Calculated properties

Crystal & Symmetry & System & Theory & Result & expt. \\
\hline
orthorhombic CoGe3Tb(131) & Cmmm & - & PET-MAD (on structures that it relaxed, not DFT) & dissociation barrier of adsorbed CH4 (MLIP, on MLIP-relaxed structures) 0.60 eV & - \\
cubic BaSr & Pm-3m & - & isotropic Eliashberg theory in r2SCAN & isotropic Eliashberg T_c (r2SCAN) 0.0 K & - \\
hexagonal Ca2LiOs3 & P6_3/mmc & - & r²SCAN & density ρ 10.11 g/cm3; E_hull (compound itself excluded from the hull) 23 meV per atom; E_coh per atom 5.00 eV atom⁻¹; DOS at E_F 0.36 per eV per atom & - \\
monoclinic F4NaNi & C2 & - & r2SCAN+U & volume 12.4 A^3/atom & - \\
KZr3AsS4 & Pmma & - & r2SCAN+rVV10 & E_f -1.69 eV atom⁻¹ & - \\
CoRh & Pm-3m & - & r²SCAN & magnetic moment per atom 1.65 μB per atom & - \\
Cs3SrF5 & Amm2 & - & r²SCAN & volume 25.4 A^3/atom & - \\
tetragonal O6RhSr2Ta & I4/m & - & r²SCAN & magnetic moment per atom 0.00 μB per atom & - \\
Pd5InSb & P4/mmm & wavelength: 633, thickness: 10 & GGA-PBE & minimum principal-axis plasma energy ħω_p,min 3.06 eV; reflectance at 633 nm 69 %; −ε′/ε″ (633 nm) 0.69; CIELAB lightness 85; CIELAB a* 0.00; colour coordinate b* 7 & - \\
monoclinic ISV & P2_1/m & - & r2SCAN+rVV10 & density ρ 4.54 g/cm3; E_hull (compound itself excluded from the hull) 30 meV per atom; E_coh per atom 4.13 eV atom⁻¹ & - \\
cubic Co2P & Fm-3m & - & SevenNet-0 (machine-learned potential) & G_VRH 55.86 GPa; aggregate Young's modulus Y (VRH) 153.4 GPa; single-crystal elastic constant C11 281.1 GPa; single-crystal elastic constant C12 162.8 GPa; single-crystal elastic constant C44 53.77 GPa; Poisson's ratio (Hill) 0.373 & - \\
rhombohedral BiS2Tl & R-3m & under 4 GPa & PET-OMAD-S (machine-learned potential) & bulk modulus K 63 GPa & BiS2Tl (R-3m): bulk modulus 37.65 GPa (powder, equation of state under pressure) \\
Rh2FeGe & I4/mmm & - & r²SCAN & E_f -0.40 eV atom⁻¹ & - \\
monoclinic Mg5Tl & Cm & NSP calculation & r²SCAN & volume 23.3 A^3/atom & - \\
K2SrTa2O7 & I4/mmm & - & r²SCAN & volume 14.4 A^3/atom & volume 14.42 Å³/atom (diffraction) \\
trigonal Ge2Se3Zn & P3m1 & - & HSE & calculated smallest direct band-gap energy E_g,dir 1.47 eV & - \\
gamma-TiAl & P4/mmm & - & r²SCAN & average DOS within approximately ±0.4 eV of the Fermi level 0.793 states/eV per atom; orientationally averaged unscreened plasma frequency 4.980 eV; in-plane Drude plasma frequency 5.172 eV; unscreened plasma frequency along c 4.572 eV; direction-averaged ρλ 9.171 10⁻¹⁶ Ω m²; ab-plane ρ × λ 8.548 10⁻¹⁶ Ω m² & - \\
orthorhombic MnPdSiSr2 & Cmcm & - & GGA-PBE & magnetic moment per atom 0.00 μB per atom & - \\
rhombohedral Cl2CsI(11-20) & R-3m & 6.0 Å thick & LDA & ⟨d_NN⟩ 2.757 Å; vertical distance between the film's topmost and bottommost nuclei 3.384 Å; shortest interatomic distance 2.541 Å & - \\
delafossite CuRhO2 & R-3m & gap: G0W0, wavelength: 589, thickness: 500 & r²SCAN & calculated Kane energy E_P of the lowest direct interband transition 0.60 eV & - \\
Ra3(O2)F4 & Immm & - & r2SCAN+rVV10 & E_f -3.29 eV atom⁻¹ & - \\
monoclinic Br6FeMo & Cc & - & r2SCAN+rVV10 & maximum on-site magnetic moment 3.86 μ_B; μ_0M 0.11 T; energy by which FM order is favored over the best competing order -101 meV per magnetic atom & - \\
orthorhombic CdNa2O2 & Pbcn & - & GGA-PBEsol & magnetic moment per atom 0.00 μB per atom & - \\
Hf2ZrSTe5 & Cm & - & r2SCAN+D3(BJ) & E_f -1.14 eV atom⁻¹ & - \\